| formula | symmetry | system | functional | remark | calculated band gap [eV] | lab value |
|---|---|---|---|---|---|---|
| Ni2Mo3O8 | P6_3mc, hexagonal | (0001)-plane biaxial strain: -2% | PBEsol | doubtful: this method may have relaxed the cell to another structure than the given one | 0.00 | unstrained Ni2Mo3O8 (polar hexagonal A2Mo3O8 (kamiokite type), P63mc): band gap 1.7 eV (single crystal, optical transmittance) |
| MgTa2N3 | P6_3/mcm, hexagonal | - | HSE06 | - | 0.16 | - |
| scheelite-type PbMoO4 | - | - | r2SCANh | - | 3.72 | - |
| Ca3As2P | P-62m, hexagonal | - | HISS+SOC | - | 0.72 | - |
| Y2MnS4 | Fd-3m, cubic | - | HSEsol | - | 1.83 | - |
| Fr2TeCl6 | Fm-3m, cubic | - | HSE06 | - | 3.60 | - |
| RuCo2NiSi8 | P4/mmm | +3% biaxial strain in the (001) plane | r²SCAN | - | 0.00 | - |
| MgPb2ZnTe4 | P3m1, trigonal | - | HSE06 | - | 1.29 | - |
| KB6 | Pm-3m, cubic | - | r2SCANh | - | 0.00 | - |
| Nb3Te4S2 | C2/m, monoclinic | - | r2SCAN+rVV10 | - | 0.00 | - |
| InGa4P3As2 | I-4m2 | - | B1WC | - | 1.64 | - |
| C14H14Cl2N2OZn | P-1 | at 1 GPa | HSE06+D3(BJ) | doubtful: the cell isn't fully relaxed | 2.68 | - |
| LiCl·H2O | Cmcm, orthorhombic | - | r²SCAN | - | 6.17 | - |
| Ac6MoO12 | R-3 | - | HSE06 | - | 3.60 | - |
| NaGdSe2 | R-3m, rhombohedral | - | HSE06 | - | 2.64 | - |
| Sc2Ru5GeSi2 | P4/mbm, tetragonal | - | HSE06 | - | 0.00 | - |
| Y5Te3 | P6_3/mcm, hexagonal | - | HSE06 | - | 0.00 | - |
| FeTe2O5Br | P2_1/c, monoclinic | - | HSE06+D3 | D3 may have made this false | 2.93 | - |
| VRh | Pmma, orthorhombic | at the lattice parameters of CrRh | HSE06 | - | 0.00 | - |
| KGeAs | P6_3mc, hexagonal | at the lattice parameters of KGeP | r²SCAN | - | 1.08 | - |
| WOCl4 | I4 | - | r²SCAN | - | 2.13 | - |
| Ta7Pt6 | R-3m, rhombohedral | -1.5% uniaxial deformation along [11-20] | r²SCAN | - | 0.00 | - |
| Cd5S2Se3 | I4/mmm | - | optB88-vdW | - | 0.00 | - |
| C15H10F2O | P-1, triclinic | - | HSE06 | - | 2.81 | - |
| PtGeTe | P213 | - | HSE06 | - | 0.50 | - |
| Sr3WN3 | Cmcm, orthorhombic | - | HSE06 | - | 0.00 | - |
| C7H5BiMoO2 | C2/c, monoclinic | - | r2SCAN+rVV10 | - | 1.75 | - |
| BaRh2B2 | I4/mmm | (101) surface, 3.7 Å film | HISS+SOC | - | 0.00 | - |
| Gd15CuSi8O40 | P1, triclinic | - | HSE06 | - | 2.18 | - |
| MgGa2C2 | P-3m1, trigonal | - | r²SCAN | - | 1.98 | - |
| RhPt5(100) | Cmmm, orthorhombic | 5.8 Å thick | HSE12 | - | 0.00 | - |
| Ta5Cu | C2/m, monoclinic | - | HSE12s | - | 0.00 | - |